Calculated properties

formula	space group	case	functional	remark	result	experimental value
SbTeTh	#129	-	phonons alone in r²SCAN, at 300 K	-	mean free path of conduction electrons at 300 K with the r2SCAN meta-GGA 7.1 nm	-
W2GeSi	P-6m2	-	DFT (PBEsol)	without LO-TO splitting	highest Γ-point phonon frequency 437 cm^-1	-
ClI	#63	-	r²SCAN+rVV10	-	cell volume per atom 34 Å3/atom	ClI (P21/c): volume 35.72 Å³/atom (diffraction)
Br6ILaSn2	#4	-	r²SCAN+rVV10	-	D_calc 5.02 g cm⁻³; formation energy with respect to competing phases 41 meV atom⁻¹; cohesive energy (E_coh) 3.49 eV per atom	-
CsTlIn2Te4	I422	-	HSEsol	-	calculated minimum direct energy gap 2.30 eV; D_calc 6.40 g cm⁻³; formation energy with respect to competing phases 15 meV atom⁻¹	-
barium ruthenium carbide BaRuC	#131	-	r²SCAN+rVV10	the magnetic order is undecided	net magnetization 0.1 Bohr magnetons per atom	-
10^18.6 cm⁻³ Na-doped CuGaSe2 from growth at 915 °C, Cu share 1 and anion share 1	-	-	VASP (PBEsol)	-	base-10 logarithm of the hole concentration per cm³ 21.05; log10 of the compensating charge density in cm⁻³ 19.86; chemical potential excess over saturation -0.357 eV	-
NbS3SeSn	#8	two-dimensional crystal, 2 layers	r²SCAN+D3(BJ)	-	energy of cleavage 0.3 J/m2	-
lithium cobalt nitride LiCoN	#62	-	r²SCAN+rVV10	-	highest magnetic moment on any atom 1.32 μ_B; spontaneous magnetization 0.00 T; energy gain of the FM state over the most stable alternative spin configuration -46 meV per magnetic atom	-
Tl2Mo2O7	P-1	-	r²SCAN+rVV10	-	cell volume per atom 16 Å3/atom	-
layered CoLiO2	#166	-	DFT-LDA	-	me* 1.58 m_0	-
Be2Cl5I2Mo	#28	-	r²SCAN+U	-	net magnetization 0.0 Bohr magnetons per atom	-
hexagonal O2SY2	#164	-	r2SCAN meta-GGA	-	cell volume per atom 16 Å3/atom	-
Ag2InGaSe4	I-4	(100) surface, 12.0 Å film	r2SCAN meta-GGA	-	surface ionization energy 5.9 eV	-
TiSO5	Pnma	+0.8% biaxial strain in the (001) plane	r2SCAN meta-GGA	doubtful	orientationally averaged effective hole mass (harmonic average) 1.612 m_0	-
intermetallic NiCuAl2	#225	pH: 7	a Pourbaix diagram (r²SCAN, with tabulated energies of ions and oxides)	-	aqueous decomposition free energy ΔG_pbx at 0 V and pH 7 1.81 eV per atom; atomic fraction lost to dissolution or gas evolution at pH 7 and 0 V (excluding O and H) 0.0 %	-